Computed values

When La3Pd4Al7 in C2/m is calculated with DFT (r2SCAN), the unscreened plasma energy of free electrons is 2.88 eV, the least unscreened plasma energy over polarisations is 2.05 eV, the lowest plasmon is 13.66 eV, the plasmonic quality −ε1/ε2 at 633 nm is 0.40, the sunlight absorbed by an opaque piece is 37 % and the daylight through a 10 nm film is 26 %.

When triclinic Fe₁₂O₁₃ in P1, #1 (temp. 600 K) is calculated with r2SCAN+U, the median free path (heat carriers) is 14 nm, the median speed (heat carriers) is 3.2 km/s and the median lifetime (heat carriers) is 3.4 ps.

When rhombohedral Pb₇SeBr₁₂ in R3̄, #148 is calculated with r2SCAN+rVV10, the field gradient Vzz (Se) is 1.23 ×10²¹ V/m² and the field gradient's asymmetry (Se) is 0.00.

We ran DFT (r2SCAN) on triclinic LaPdF₆ in P1̄, #2 and found that its calculated least direct gap is 1.72 eV.

We ran DFT (r2SCAN) on monoclinic V₂CoIrSi₂ in Pm, #6 and found that its energy above hull is 65 meV/atom, its cohesive energy is 5.69 eV/atom, its density is 7.92 g/cm³ and its formation energy with spin-orbit coupling is -0.604 eV/atom.

When cubic YZrF₆ in Fm3̄m, #225 (uniaxially strained by +0.5% along [110]) is calculated with hybrid DFT (HSE06), the lowest optical phonon at the zone centre (negative if imaginary) is 40.81 cm⁻¹.

When amorphous As32Ge18Se31S19 is calculated with r2SCAN+rVV10 (remark: a learned potential made the glass), the density is 4.042 g/cm³, the Young's modulus is 20.192 GPa, the mean coordination is 2.673, the mean bond length is 2.380 Å and the formation energy is -0.108 eV/atom.

When tetragonal CeMnPuO₆ in P4₂nm, #102 is calculated with r2SCAN+U, the energy of formation is -2.90 eV/atom.

When monoclinic ordered K₁.₅Li₀.₅UTe₃ in C2/m, #12 is calculated with r2SCAN+rVV10, the mean Bader charge (K) is 0.79 e, the mean Bader charge (Li) is 0.91 e, the mean Bader charge (U) is 1.78 e and the mean Bader charge (Te) is -1.14 e.

When zincblende HgSe is calculated with DFT-PBE, the elastic constant C33 is 52.3 GPa, the elastic constant C44 is 21.3 GPa and the elastic constant C66 is 21.3 GPa. In experiments on HgSe (F-43m), the C44 is 22 GPa (single crystal, 298 K).

When M'-LuTaO4 in P2/c (+2.4% biaxial strain in the (100) plane, other dimensions held) is calculated with DFT (r2SCAN), the lowest optical phonon at the zone centre (negative if imaginary) is 66.83 cm⁻¹, the mean electronic relative permittivity is 4.345 and the long-wavelength refractive index (mean over directions) is 2.085. In the lab, unstrained LuTaO4 (M'-type fergusonite, P2/a, P2/c) shows an electronic permittivity of 4.18 (ceramic, 300 K, infrared reflectivity fit).

When Pd2PtCu5 in I4/mmm is calculated with DFT (r2SCAN), the plasma frequency is 5.81 eV, the rms Fermi velocity is 8.57 ×10⁵ m/s, the resistivity times mean free path is 12.9 ×10⁻¹⁶ Ω m², the lowest plasma frequency is 5.69 eV, the highest plasma frequency is 6.04 eV and the resistivity times mean free path along best axis is 12.1 ×10⁻¹⁶ Ω m².

When tetragonal Pb₂CdSnTe₄ in P4mm, #99 ((110) plane strained biaxially by -2.4%) is calculated with DFT (r2SCAN), the density of states within about 0.2 eV of the Fermi level is 0.072 states/eV per atom, the energy relative to the unstrained cell is 15.06 meV/atom and the mean in-plane stress, positive in tension is -3.305 GPa.

When CuCd2NpO6 in C2/m is calculated with r2SCAN+U, the energy above hull is 24 meV/atom, the density is 7.85 g/cm³ and the formation energy with spin-orbit coupling is -1.978 eV/atom.

When BaGaSnH in P3m1 (at 600 K) is calculated with DFT (r2SCAN), the median speed (heat carriers) is 1.9 km/s.

We ran r2SCAN+rVV10 on Rb2TiI6 in Fm-3m and found that its mean Bader charge (Rb) is 0.86 e, its mean Bader charge (Ti) is 1.75 e and its mean Bader charge (I) is -0.58 e.

We ran r2SCAN+rVV10 on monoclinic ordered Rb₁.₅K₀.₅UTe₃ in C2/m, #12 and found that its energy of formation is -1.20 eV/atom.

When orthorhombic ordered Ba₀.₅Sr₀.₅Au in Amm2, #38 is calculated with DFT (r2SCAN), the energy of formation is -0.79 eV/atom.

We ran TM on CsRbLa2O4 in P-6m2 and found that its volume is 20.2 Å³/atom.

We ran r2SCAN with HSE06 band edges on O(S) in HP2-SiS₂ (4e site at (0.41, 0.14, 0.58), most favorable growth conditions for the defect) and found that its formation energy with Fermi level in mid gap is 0.53 eV.

When tetragonal Ca₄La₂Sb₃O₂ in I4/mmm, #139 is calculated with r2SCAN+rVV10, the colour CIELAB (L*) is 64, the colour CIELAB (a*) is -6, the colour CIELAB (b*) is 0.00 and the colour CIELAB (C*) is 6.

When triclinic C₂₀H₁₄CuN₁₀O₁₄S₄ in P1̄, #2 is calculated with r2SCAN+rVV10, the elastic constant (C45) is 0.6 GPa, the elastic constant (C46) is -2.2 GPa and the elastic constant (C56) is -3.1 GPa.

We ran DFT (r2SCAN) on monoclinic YCrAl₁₁ in C2/m, #12 and found that its calculated band gap is 0.00 eV.

We ran DFT (r2SCAN) on largely disordered NiTa in contact with a-Al₂O₃, with 7 interfacial O atoms per nm² (remark: a learned potential made the glass) and found that its work function of the parted electrode is 4.545 eV.